DFT results

formula	space group	case	experiment	theory	remark	result
Mg2SrSi2	I4/mmm	-	-	DFT-r2SCAN	-	nearest neighbours (Si–Si) 2.44 Å; nearest neighbours (Mg–Si) 2.74 Å; nearest neighbours (Sr–Si) 3.41 Å
In2C3P6	Cmmm	-	-	MS0	-	formation energy 0.75 eV per atom
MnSO3	P21/c	-	-	r2SCAN+U	-	bulk modulus 40 GPa
MgO	Fm-3m	+1.5% uniaxial strain along [111], other dimensions held	-	DFT-PBEsol	-	energy relative to the unstrained cell 2.232 meV/atom; uniaxial stress, positive in tension 5.148 GPa
Ga4Rh5La2	Fmmm	-	-	DFT-r2SCAN	-	unscreened plasma energy of free electrons 3.23 eV; least unscreened plasma energy over polarisations 2.03 eV; lowest plasmon 12.27 eV; plasmonic quality −ε1/ε2 at 633 nm 0.08; sunlight absorbed by an opaque piece 41 %; daylight through a 10 nm film 28 %
HoD3-type SmH3	-	-	-	DFT-HSE06	-	undoped carriers of each sign (300 K) 1.5e+15 per cm³; undoped carriers of each sign (600 K) 2.7e+17 per cm³; undoped carriers of each sign (900 K) 2e+18 per cm³
Ga3InTe10	Cm	-	-	DFT (LDA)	-	calculated band gap 0.72 eV
NiCa4S6	R-3c	-	-	DFT-PBEsol	-	calculated band gap 0.28 eV
cubic SrTiO3(110)/cubic ScPtSb(110)	-	-	-	r2SCAN+rVV10	-	work of separation 1.49 J/m²; shortest distance across 1.98 Å; interface dipole -0.198 eV
GaPt5Si	P4/mmm	-	-	DFT-r2SCAN	-	plasma frequency 4.39 eV; rms Fermi velocity 4.99 ×10⁵ m/s; resistivity times mean free path 13.9 ×10⁻¹⁶ Ω m²; lowest plasma frequency 4.26 eV; highest plasma frequency 4.46 eV; resistivity times mean free path along best axis 13.7 ×10⁻¹⁶ Ω m²
Pb2Pt	I4/mcm	-	-	DFT-r2SCAN	-	permittivity at 633 nm (ε1) -10; permittivity at 633 nm (ε2) 24
RbLi2B3H12	P6222	n-type conduction	-	HSE06 with spin–orbit coupling	-	highest power factor over relaxation time (300 K) 3.0 ×10¹⁰ W/(m K² s); highest power factor over relaxation time (600 K) 7.0 ×10¹⁰ W/(m K² s); highest power factor over relaxation time (900 K) 9.9 ×10¹⁰ W/(m K² s)
sulvanite-type TaCu3S4	-	native S interstitial (S_i), in the growth that favours it most	-	r2SCAN with HSE06 band edges	-	formation energy with Fermi level at valence band top (charge +2) 1.43 eV; formation energy with Fermi level at valence band top (charge +1) 0.71 eV; formation energy with Fermi level at valence band top (charge 0) 1.33 eV; formation energy with Fermi level at valence band top (charge -1) 4.38 eV; formation energy with Fermi level at valence band top (charge -2) 6.96 eV
Mn4GeSe8	R-3m	-	-	DFT-r2SCAN	metallic, and in good metals electrons carry most of the heat	bulk over shear modulus 1.42; longitudinal sound speed 3.77 km/s; transverse sound speed 2.27 km/s; mean sound speed 2.52 km/s; Debye temperature 265 K; minimum lattice thermal conductivity 0.58 W/(m K)
Pd2Mg3Sr2	C2/m	-	-	DFT-r2SCAN	-	interband ε2 (0.5 eV) 68; interband ε2 (0.75 eV) 55; interband ε2 (1 eV) 35; interband ε2 (1.25 eV) 23; interband ε2 (1.5 eV) 15; interband ε2 (2 eV) 6.8
non-crystalline N40O20Si40	-	Si-site Sb (SbSi)	-	DFT-HSE06	this method missed its lab check in oxides; a learned potential made the glass	standard deviation over sites of the vertical level above valence band (charge +1 to 0) 0.59 eV; standard deviation over sites of the vertical level above valence band (charge 0 to +1) 0.20 eV; standard deviation over sites of the vertical level above valence band (charge 0 to -1) 0.49 eV; standard deviation over sites of the vertical level above valence band (charge -1 to 0) 0.46 eV
IrFeRh6	P-3m1	2 + 2 superlattice	-	TM	-	calculated band gap 0.00 eV
Ru3Co	P-6m2	-	-	DFT-r2SCAN	-	net magnetic moment 0.41 μB per atom
Rh2Ba5O9	P321	-	-	DFT-r2SCAN	-	nearest neighbours (Rh–O) 1.98 Å; nearest neighbours (Ba–O) 2.58 Å
Ag(NH3)Br	P21/m	(001) surface, ending in H over 2 H, from the bulk band edges	-	r2SCAN+rVV10	-	surface electron affinity 2.36 eV
Fm-3m Cu(100) on I-43m Li3NbO4(100)	-	-	-	r2SCAN+rVV10	this method failed a lab check: work of separation	work of separation 0.69 J/m²
V2MnO4	P21/c	-	V2MnO4 (Fd-3m): ordered moment = 4.2 μB (for Mn, roughly, at 5 K, by neutron diffraction, on a powder); V2MnO4 (tetragonal spinel): ordered moment = 1.2 μB (for V, neutron diffraction)	DFT-HSE06	-	sizes of the largest moments within atomic spheres (Mn) 4.29 μB; sizes of the largest moments within atomic spheres (V) 1.49 μB
Co5Ta4As5	I-4	As-site C (CAs), site 8g at 0.09 0.21 0.75	-	r2SCAN with HSE06 band edges	-	transition level above valence band (+1/0) 0.56 eV; transition level below conduction band (+1/0) 1.32 eV; transition level above valence band (0/-1) 1.09 eV; transition level below conduction band (0/-1) 0.79 eV
CaBa3Se4	Cmmm	-	-	r2SCAN+rVV10	-	rms displacement at 298 K (Ba, a) 0.101 Å; rms displacement at 298 K (Ba, b) 0.102 Å; rms displacement at 298 K (Ba, c) 0.098 Å; rms displacement at 298 K (Ca, a) 0.112 Å; rms displacement at 298 K (Ca, b) 0.112 Å; rms displacement at 298 K (Ca, c) 0.119 Å
TaSc2MgS6	F222	-	-	r2SCAN+rVV10	-	density 3.99 g/cm³; energy above competing phases 72 meV/atom; cohesive energy 5.45 eV/atom; states at Fermi level 0.15 per eV per atom
Cu3AsSe4	I-42m	V substituting for Cu (site 2 of 2), 6.67% V	-	HISS	doubtful: the run may have ended in a false, metastable or unconverged electronic or spin state	density of states within about 0.4 eV of the Fermi level 0.185 states/eV per atom
HfMnTl4F12	R-3m	at 6 GPa	-	vdW-DF-cx	-	mean electron effective mass 7.00 electron masses
W3MoTe8	P-6m2	-	-	r2SCAN+rVV10 and r2SCAN	signs depend on the cell's orientation	piezoelectric strain coefficient (d22) -0.4 pC/N
Pb3Sb2Te2S4	R-3m	-	-	r2SCAN+rVV10	-	electron mass (in the ab plane) 0.14 m_e; electron mass (along c) 0.18 m_e
amorphous Ge43Se36Te21	-	-	-	r2SCAN with HSE06's shift	a learned potential made the glass	refractive index at 1550 nm 3.615
Ba5SiO4Br6(110) surface	C2/c	a half-occupied layer of Br termination above Br and Ba, from the bulk band edges	-	DFT-HSE06	-	surface ionization energy 6.68 eV
La4P2I3	P-3m1	-	-	r2SCAN+rVV10	-	shear modulus 17 GPa; Young's modulus 44 GPa